Simulation summary

formula, space group, case, functional, remark, result, experiment
"WS2, doped with 10^20.7 cm⁻³ Nb, grown at 900 °C with anion share 0.9", -, -, VASP (PBEsol with hybrid band edges), -, log10 of the holes per cm³ 20.70; supersaturation 0.197 eV, -
BeZn4Te5, I-4, -, r2SCAN+rVV10, -, density 5.62 g/cm³; energy above competing phases 4 meV/atom; cohesive energy 2.83 eV/atom, -
ordered Si0.5Ge0.25Sn0.25, Pmm2, +1.5% biaxial strain in the (001) plane, PBEsol, -, calculated band gap 0.00 eV, -
AgCaLiC4, Cm, -, HSE06, -, calculated band gap 3.25 eV, -
Co4YLaP4, C2/m, +1% biaxial strain in the (001) plane, PBE, -, calculated band gap 0.00 eV, -
CrMo2B2, P4/mbm, -, r2SCAN, -, density 8.36 g/cm³; energy above competing phases -8 meV/atom; cohesive energy 5.85 eV/atom; states at Fermi level 0.49 per eV per atom, -
SbAsP2, P1, "sheet, 3 layers", PBE+D3(BJ), -, cleavage energy 0.73 J/m², -
K2Se3, P2_12_12, -, "a learned potential, harmonic, on a structure that the potential relaxed and DFT didn't", -, "lowest optical phonon at Γ (negative if imaginary) by a learned potential 42 cm⁻¹; highest phonon at Γ without the LO shift by a learned potential 262 cm⁻¹; lowest phonon among the waves that double the cell (negative if imaginary) by a learned potential 29 cm⁻¹; most imaginary phonon (negative, or 0 if there is none) by a learned potential 0 cm⁻¹; top of the phonon spectrum by a learned potential 270 cm⁻¹; mean phonon frequency by a learned potential 118 cm⁻¹", -
HInO2, Pmn2_1, -3.6% biaxial strain in the (001) plane, PBE, -, static permittivity 11.9, -
Ir5Gd, P6/mmm, -, r2SCAN, -, shear modulus 103 GPa; Young's modulus 271 GPa, -
Mg2YSi2, P4/mmm, -, r2SCAN, -, energy of formation -0.43 eV per atom, -
RaPd2P, P4/nmm, -, PBEsol with the coupling to phonons, -, Sommerfeld coefficient γ 4.41 mJ/(mol K²), -
Au2CaSrGe2, P-6m2, -, r2SCAN, -, volume 22.6 Å³ per atom, -
ZrHf2S3Se3, P3m1, "Br at the S position (Br_{S}) (site 3 of 3), 1 in 12", rev-vdW-DF2, doubtful, net spin moment of the cell 0.456 μB; largest spin moment on one atom 0.084 μB, -
BaTe2, C2/c, -, HSE06, -, calculated least direct gap 1.08 eV, -
HfTi2VO8, Cm, -, PBE+U, -, largest spin moment on one atom 1.038 μB, -
CdZn(OH)4, Cc, -, r2SCAN+D4, -, density 4.58 g/cm³; energy above competing phases 18 meV/atom, -
T2-Al2MgC2, -, -, PBE, -, volume 11.6 Å³ per atom, "volume 11.49 Å³/atom (298 K, diffraction)"
LiHf2N3, Cmce, -, r2SCAN, -, mean electron mass 0.28 electron masses, -
Tl2HgF4, I4/mmm, -, r2SCAN+rVV10, -, density 8.31 g/cm³; cohesive energy 3.03 eV/atom, -
PdK2As2, Cmcm, -, r2SCAN+rVV10, -, volume 27.4 Å³ per atom, -
GaAs, -, "+3% biaxial strain in the (111) plane, other dimensions held", HSE06@PBE, "doubtful: the step to a band edge, which was taken from another method's bands, may not hold here", calculated band gap 0.00 eV, "unstrained GaAs (sphalerite, F-43m): band gap 1.43 eV (at Γ)"
Be2Hf, P6_3/mmc, -, r2SCAN, -, largest atomic moment 0.27 μB; magnetisation 0.00 T; size of the spin polarisation at Fermi level 0.0 %; lead of parallel spins over the best other order -14 meV per magnetic atom, -
SiI2, P-3m1, -, r2SCAN+rVV10, -, energy of formation -0.04 eV per atom, -
MnF3, P2_1/c, -, r2SCAN+U, -, volume 13.1 Å³ per atom, MnF3 (C2/c): volume 12.55 Å³/atom (diffraction)
LuNaS2, R-3m, temperature: 300, r2SCAN, -, lattice thermal conductivity in its best direction at 300 K by the Boltzmann equation in r2SCAN 5.67 W/(m K); mean lattice thermal conductivity with one isotope of each element at 300 K by the Boltzmann equation in r2SCAN 4.59 W/(m K); share of the heat-carrying phonons' scattering that is by four-phonon collisions at 300 K by the Boltzmann equation in r2SCAN 9 %; free path beyond which half of the heat is carried at 300 K by the Boltzmann equation in r2SCAN 19.6 nm, -
Al2Li3, R-3m, on the lattice of Li3In2, PBEsol, -, "density of states within about 0.2 eV of the Fermi level 0.222 states/eV per atom; Drude plasma energy (mean over directions) 4.767 eV; Drude plasma energy (in the basal plane) 4.867 eV; Drude plasma energy (along c) 4.560 eV; resistivity times mean free path, ρλ (mean over directions) 18.52 10⁻¹⁶ Ω m²; resistivity times mean free path, ρλ (in the basal plane) 17.54 10⁻¹⁶ Ω m²", -
Mn4Co4C, I4/mmm, "double counting: fixed, kelvin: 600", PBEsol+DMFT at 600 K with a fixed double counting, -, "magnetic ions' share of the states at the poorer edge of the gap by DMFT, taken as 0 if there is no gap or a wide band sets it 0.0 %", -
Nd3TiAs5, P63/mcm, -, "r2SCAN+rVV10, from the Fermi surface", -, mean plasma frequency 3.32 eV, -
beta-HgS, F-43m, -, PET-OMAD-S (machine-learned potential), -, longitudinal speed of sound in a polycrystal 3.183 km/s; transverse speed of sound in a polycrystal 1.362 km/s; elastic Debye temperature 156.0 K, "HgS (cinnabar, P3121): longitudinal speed of sound 2.4 km/s, transverse speed of sound 1.27 km/s; HgS (phase not stated): Debye temperature 152 K (calorimetric, extrapolated to 0 K)"
MnScAs, P-62m, -, r2SCAN, -, largest atomic moment 3.48 μB; magnetisation 0.68 T; size of the spin polarisation at Fermi level 82 %; lead of parallel spins over the best other order 54 meV per magnetic atom, -
W2GdLiO8, P2/c, -, r2SCAN+U, -, volume 12.4 Å³ per atom, -